Computed values

When YNi<sub>2</sub>Pb (P6<sub>3</sub>/mmc) is calculated with PBEsol+DMFT, the Sommerfeld constant is 7.176 mJ/(mol K²).
When Co<sub>2</sub>AgNi<sub>5</sub> (P2) (+1.5% biaxial strain in the (001) plane) is calculated with PBEsol+DMFT, the Sommerfeld constant is 230.72 mJ/(mol K²).
We ran PBEsol+DMFT on La<sub>2</sub>Pd<sub>2</sub>Cu (Immm) and found that its Sommerfeld constant is 9.045 mJ/(mol K²).
When RuB2 (Pmmn) is measured, the Sommerfeld coefficient is 1.65 mJ/(mol K²) (from 0.085 to 3 K, from the heat capacity, on a polycrystal). We ran PBEsol+DMFT on RuB2 (Pmmn) and found that its Sommerfeld constant is 1.458 mJ/(mol K²).